HSE gives tetragonal BaMg2AuZn (space group #107) an average DOS within approximately ±0.4 eV of the Fermi level of 0.575 states/eV per atom. vdW-DF3-opt2 gives the neutral H interstitial (H_i) in hexagonal TaWIr6 (space group #187) (24-atom cell) an average DOS within approximately ±0.4 eV of the Fermi level of 0.472 states/eV per atom. GGA-PBEsol predicts that tetragonal Cr5B3 (space group #140) (-0.75% biaxial strain in the (001) plane) has an average DOS within approximately ±0.4 eV of the Fermi level of 0.792 states/eV per atom, an elastic strain energy of 2.008 meV per atom and an average of the two in-plane principal stresses (tension taken as positive) of -4.756 GPa. r²SCAN predicts that NiPt (space group P2/m) (+3% uniaxial strain along [001]) has an average DOS within approximately ±0.4 eV of the Fermi level of 0.954 states/eV per atom, a degree of spin polarisation around E_F of -53.12 % and a maximum local spin moment of 0.945 μ_B. In the lab, unstrained Ni0.5Pt0.5 (alloy, Fm-3m) shows an ordered moment of 0.28 μB (for Ni, magnetic diffuse neutron scattering). PBEsol+SOC predicts that Nb10FeCo (space group I4/mmm) has an average DOS within approximately ±0.4 eV of the Fermi level of 1.106 states/eV per atom, a maximum local spin moment of 1.081 μ_B and a maximum absolute site-resolved orbital moment m_orb of 0.050 μ_B. PBEsol+SOC predicts that KEuO2 (space group R-3m) has an average DOS within approximately ±0.4 eV of the Fermi level of 0.989 states/eV per atom, a maximum local spin moment of 5.996 μ_B and a maximum absolute site-resolved orbital moment m_orb of 1.116 μ_B. HSE gives PbSnO3 (space group Fd-3m) (at 4 GPa) an average DOS within approximately ±0.4 eV of the Fermi level of 0.349 states/eV per atom. HSE predicts that a neutral S-site vacancy (V_S) (site 3 of 3) in monoclinic NbW3S3Se5 (space group #6) (24-atom cell) (remark: doubtful: the k-mesh, or the interpolation on it, may be too coarse) has an average DOS within approximately ±0.4 eV of the Fermi level of 0.205 states/eV per atom.